With DFT-HSE06, we obtain for titanium(IV) oxide-II in Pbcn a calculated least direct gap of 4.27 eV. Measurements on TiO2 (anatase, I41/amd) find a smallest direct gap of 3.98 eV (experiment quoted from earlier work).